DFT results

compound & symmetry & case & functional & remark & result \\
\hline
tetragonal Sr$_{2}$Cu$_{3}$AuSn$_{4}$ & P-4m2 & - & r2SCAN & - & reflectance dip wavelength 520 nm; reflectivity at the dip wavelength 38 % \\
monoclinic LaZn$_{9}$Ga$_{3}$ & C2/m & - & r2SCAN & - & occupation n_5d per La atom 3.0; band center ε_5d − E$_{F}$ of occupied La states -2.50 eV; occupation n_4f per La atom 0.2; band center ε_4f − E$_{F}$ of occupied La states -1.51 eV; occupation n_3d per Zn atom 10; band center ε_3d − E$_{F}$ of occupied Zn states -7.90 eV \\
orthorhombic Ba$_{2}$ScO$_{3}$ & Immm & uniaxial [001] strain of +0.75% & PBEsol & - & V/N 18 A^3/atom \\
TiPt2Cu & I4/mmm & - & r2SCAN & - & average interband ε₂ between 800 and 2500 nm 17 \\
trigonal Ba$_{3}$Hf$_{2}$ZrO$_{9}$ & P-3m1 & Ta dopant on a Hf site ($\mathrm{Ta_{Hf}}$), 1 out of 6 & r2SCAN & - & ΔE$_{sub}$ 2.8 eV \\
Y3Pt7Cu2 & R-3m & - & r2SCAN & - & imaginary part of the interband dielectric function at 0.5 eV 74; imaginary part of the interband dielectric function at 0.75 eV 57; imaginary part of the interband dielectric function at 1 eV 48; imaginary part of the interband dielectric function at 1.25 eV 42; imaginary part of the interband dielectric function at 1.5 eV 34; imaginary part of the interband dielectric function at 2 eV 22 \\
trigonal NaAgHfCl$_{6}$ & P-31c & - & HSE06 & - & calculated direct band gap 4.51 eV; bandgap calculated with spin–orbit coupling (SOC) 4.39 eV; calculated SOC-corrected minimum direct gap 4.45 eV \\
tetragonal CrTiSbO$_{6}$ & P4$_{2}$nm & - & r²SCAN+U & - & mean Cr Bader volume 7.7 Å^3; mean Ti Bader volume 6.8 Å^3; mean Sb Bader volume 8.8 Å^3; mean O Bader volume 12.2 Å^3 \\
monoclinic Cs$_{3}$KAg$_{2}$Sb$_{2}$ & Pm & - & r²SCAN+rVV10 & - & energy above the ground-state hull 12 meV per atom; E$_{coh}$ per atom 2.39 eV per atom; theoretical density 4.76 g cm⁻³; heat of formation with spin-orbit effects included -0.488 eV per atom \\
cubic YRhAgIn & F-43m & - & r2SCAN & - & σ$_{abs}$/V for a small spherical nanoparticle in water at λ = 400–700 nm 25 μm²/μm³; σ$_{abs}$/V for a small spherical nanoparticle in water at λ = 700–1350 nm 6.9 μm²/μm³ \\
monoclinic AgCuRe$_{2}$O$_{8}$ & C2/m & - & r²SCAN+rVV10 shifted to the HSE06 gap & - & calculated offset of the absorption onset above the band gap 0.11 eV; absorption threshold for vertical transitions at α = 10 μm⁻¹ 2.29 eV; α$_{direct}$ at λ = 589 nm 0.00 per μm; maximum theoretical PV efficiency for a 0.5-micrometer-thick absorber (direct absorption only) 16.5 % \\
triclinic RbCoFe$_{2}$Br$_{8}$ & P1 & - & r²SCAN+U+rVV10 & - & ΔE$_{f}$ -0.9 eV per atom \\
Fe3NiAs4 & Pm & element: Fe & r²SCAN, contact part & - & B$_{hf}$ at Fe (Fermi contact term) 3.4 T \\
Zr6FeCu & I4/mmm & - & r2SCAN & - & ΔE$_{f}$ 0.0 eV per atom \\
monoclinic AgGaTeSe & Cc & F dopant on a Se site ($\mathrm{F_{Se}}$) & r²SCAN+rVV10 with HSE06 band edges & - & zero-phonon transition energy for electron capture by the q = 0 defect 0.95 eV; average vibrational quantum for electron capture by a centre of charge 0 15 meV; classical barrier for nonradiative electron capture in the 0 charge state 0.01 eV \\
trigonal Sn$_{3}$As$_{2}$S$_{6}$ & P-3 & hole carriers & r²SCAN + spin-orbit coupling & The undoped crystal's own electrons and holes change the coefficient by 10 μV/K or more up to 10¹⁸ per cm³ at 600 K and up to 10¹⁹ at 900 K, and the second set's often at heavier doping and lower temperature too. Those values hang on the gap, and on giving electrons and holes the same relaxation time. r2SCAN usually makes a gap too narrow. HSE06 gives these bands a gap of 0.76 eV & Seebeck coefficient at 600 K and a carrier concentration of 1e+18 cm⁻³ 293 uV/K; Seebeck coefficient at 600 K and a carrier concentration of 1e+19 cm⁻³ 217 uV/K; Seebeck coefficient at 600 K and a carrier concentration of 1e+20 cm⁻³ 77 uV/K \\
monoclinic C$_{9}$H$_{7}$NO$_{4}$Zn & C2/c & - & r²SCAN+rVV10 & - & VB1–VB2 splitting 0.04 eV \\
monoclinic LaAuAl & C2/m & - & LDA & - & DOS near E$_{F}$ (about ±0.2 eV) 0.634 states/eV per atom \\
triclinic Li$_{2}$CaMg$_{4}$Al$_{2}$N$_{6}$ & P-1 & - & an estimate of Ce³⁺'s light (PBEsol ΔSCF and a learned potential's force constants, scaled to measurement) & - & estimated Ce³⁺ 5d→4f emission energy 1.78 eV \\
tetragonal Ca$_{4}$Sb$_{2}$N & I4/mmm & (100)-oriented surface, 7.1 Å thick & PET-OMAD-S (machine-learned potential) & - & specific surface energy 0.7 J/m2 \\
rhombohedral Rb$_{3}$K$_{3}$TeS$_{2}$Se$_{3}$ & R3 & - & HSE06 & - & V/N 38 A^3/atom \\
Zr4InGeC2 & P-6m2 & - & r2SCAN & - & shear elastic modulus 91.1 GPa; E-modulus 224 GPa; Poisson's ratio ν 0.23; theoretical density 6.84 g cm⁻³; bulk modulus 138 GPa; elastic anisotropy (universal index) 0.00 \\
rhombohedral NaSrBr$_{3}$ & R-3 & - & diffusion Monte Carlo on cohesion (with LDA's fixed nodes) & - & E$_{coh}$ (DMC) 3.59 eV per atom \\
rhombohedral Fe$_{2}$Co$_{3}$NiAlSi & R3m & - & r2SCAN & - & magnetic moment per atom 1.4 Bohr magnetons per atom \\